Simulation summary

## YNi2GeAs [#107], cell parameters taken from YNi2GeP
r²SCAN results
remark: without LO-TO splitting
highest phonon wavenumber at q = 0 (without LO–TO splitting): 294 cm^-1

## NiTa2F12 [#2]
rVV10 results
remark: without LO-TO splitting
highest phonon wavenumber at q = 0 (without LO–TO splitting): 701 cm^-1

## Y2AsN [#123], pressurized to 5 GPa
r²SCAN results
remark: without LO-TO splitting
highest phonon wavenumber at q = 0 (without LO–TO splitting): 305 cm^-1

## cubic GaV4S8
r²SCAN results
remark: without LO-TO splitting
highest phonon wavenumber at q = 0 (without LO–TO splitting): 457 cm^-1
experiment: highest zone-centre phonon = 443 cm⁻¹ (the highest of the infrared-active modes, at 100 K, by infrared reflectivity, on a single crystal)

## Na2H2ClF3 [#6], +4.5% equibiaxial strain in (001)
r²SCAN results
remark: without LO-TO splitting
highest phonon wavenumber at q = 0 (without LO–TO splitting): 2240 cm^-1

## IrSb [#194], +2.4% uniaxial strain parallel to [1-100]
r²SCAN results
remark: without LO-TO splitting
highest phonon wavenumber at q = 0 (without LO–TO splitting): 182 cm^-1

## Pb4SnSTe4 [#166], +1% equibiaxial strain in (10-10)
r²SCAN results
remark: without LO-TO splitting
highest phonon wavenumber at q = 0 (without LO–TO splitting): 182 cm^-1

## Hf4GeC2Bi [#187]
PET-OMAD-S (machine-learned potential) results
remark: without LO-TO splitting
highest phonon wavenumber at q = 0 (without LO–TO splitting): 580 cm^-1

## Sr2CdH6 [P-3m1]
r²SCAN results
remark: without LO-TO splitting
highest phonon wavenumber at q = 0 (without LO–TO splitting): 1300 cm^-1

## CdAg2TiS4 [#82]
r²SCAN results
remark: without LO-TO splitting
highest phonon wavenumber at q = 0 (without LO–TO splitting): 401 cm^-1

## NbNiSn [#194]
PET-OMat-S (machine-learned potential) results
remark: without LO-TO splitting
highest phonon wavenumber at q = 0 (without LO–TO splitting): 226 cm^-1

## chalcopyrite CuGaSe2 [I-42d], at 1 GPa
r²SCAN results
remark: without LO-TO splitting
highest phonon wavenumber at q = 0 (without LO–TO splitting): 250 cm^-1
experiment: CuGaSe2 (chalcopyrite, I-42d) at ambient pressure: highest zone-centre phonon = 273 cm⁻¹ (single crystal, E mode, Raman)

## hcp Au [P63/mmc]
r²SCAN results
remark: without LO-TO splitting
highest phonon wavenumber at q = 0 (without LO–TO splitting): 134 cm^-1

## MnZn5 [Cmmm]
HSE results
remark: without LO-TO splitting
highest phonon wavenumber at q = 0 (without LO–TO splitting): 201 cm^-1

## PdPtNi2GeSi [P4mm]
GGA-PBEsol results
remark: without LO-TO splitting
highest phonon wavenumber at q = 0 (without LO–TO splitting): 416 cm^-1

## NbP2O7 [P21]
r²SCAN results
remark: without LO-TO splitting
highest phonon wavenumber at q = 0 (without LO–TO splitting): 1238 cm^-1

## InCrO2 [#166], +1% equibiaxial strain in (11-20)
r²SCAN results
remark: without LO-TO splitting
highest phonon wavenumber at q = 0 (without LO–TO splitting): 594 cm^-1

## CuCr(PO4)2 [#11]
r2SCAN+U results
remark: without LO-TO splitting
highest phonon wavenumber at q = 0 (without LO–TO splitting): 1131 cm^-1

## rutile MgF2 [#136]
HSE06+D3 results
remark: without LO-TO splitting
highest phonon wavenumber at q = 0 (without LO–TO splitting): 528 cm^-1
experiment: highest zone-centre phonon = 511.2 cm⁻¹ (rutile, single crystal, 300 K, Raman spectroscopy)

## Ni4CuAgAl6 [#12]
MACE-MPA-0 (machine-learned potential) results
remark: without LO-TO splitting
highest phonon wavenumber at q = 0 (without LO–TO splitting): 372 cm^-1

## HfAuGa [#216]
r²SCAN results
remark: without LO-TO splitting
highest phonon wavenumber at q = 0 (without LO–TO splitting): 175 cm^-1

## Sr2Ir4InGe3 [#115]
PET-OMat-S (machine-learned potential) results
remark: without LO-TO splitting
highest phonon wavenumber at q = 0 (without LO–TO splitting): 247 cm^-1

## ordered Sr0.5Ca0.5Ir2Ge2 [#65]
PET-OMat-S (machine-learned potential) results
remark: without LO-TO splitting
highest phonon wavenumber at q = 0 (without LO–TO splitting): 259 cm^-1

## Ta5Bi [Cmmm]
GGA-PBEsol results
remark: without LO-TO splitting
highest phonon wavenumber at q = 0 (without LO–TO splitting): 185 cm^-1

## MnTiS3 [#148]
r²SCAN results
remark: without LO-TO splitting
highest phonon wavenumber at q = 0 (without LO–TO splitting): 345 cm^-1

## ordered Ga0.5Al0.5P0.5Sb0.5 [#156], +1.12% shear, axes [0001] and [11-20]
DFT-LDA results
remark: without LO-TO splitting
highest phonon wavenumber at q = 0 (without LO–TO splitting): 423 cm^-1

## ScNb3O6 [#182]
r2SCANh results
remark: without LO-TO splitting
highest phonon wavenumber at q = 0 (without LO–TO splitting): 726 cm^-1

## GeIrS [#14]
r²SCAN results
remark: without LO-TO splitting
highest phonon wavenumber at q = 0 (without LO–TO splitting): 371 cm^-1

## BiSbSeTe2 [#10]
r2SCAN+D3(BJ) results
remark: without LO-TO splitting
highest phonon wavenumber at q = 0 (without LO–TO splitting): 172 cm^-1

## Ba2AgSi [#160]
MACE-MPA-0 (machine-learned potential) results
remark: without LO-TO splitting
highest phonon wavenumber at q = 0 (without LO–TO splitting): 182 cm^-1

## SrFe2OS2 [#59]
r²SCAN results
remark: without LO-TO splitting
highest phonon wavenumber at q = 0 (without LO–TO splitting): 644 cm^-1

## RuB [#187]
r²SCAN results
remark: without LO-TO splitting
highest phonon wavenumber at q = 0 (without LO–TO splitting): 545 cm^-1